crystal	symmetry	system	functional	volume [Å³ per atom]	observed
C18H13Br2Cl	C2, no. 5	-	r2SCAN+rVV10	11.5	-
thiourea (CH4N2S)	Pnma	at 3 GPa	r2SCAN+D4	9.0	CH4N2S (Pnma) at ambient pressure: volume 11.27 Å³/atom (diffraction)
Bi2Mg9Te6	C2, no. 5	-	rev-vdW-DF2	34.2	-
Ti3Mn2In	P4/mmm, no. 123	-	DFT-r2SCAN	15.0	-
Y2GaP3	R3m, no. 160	-	r2SCAN+rVV10	22.5	-
LiAuBr2	R-3m, no. 166	-	mBEEF	27.4	-
HfV2B6	P6/mmm, no. 191	-	MACE-MPA-0 (machine-learned potential)	8.6	-
Ca3PdO4	Cmce, no. 64	-	r2SCAN+rVV10	13.0	-
MgZnGa3	P21/m, no. 11	-	DFT-r2SCAN	17.8	-
Ca2CuZnSn2	P3m1, no. 156	-	DFT-r2SCAN	23.1	-
Sc2Mg2IrIn6	P4/mmm, no. 123	-	DFT-r2SCAN	21.7	-
Ir4SnBi12	Im-3, no. 204	-	r2SCAN+rVV10	27.1	-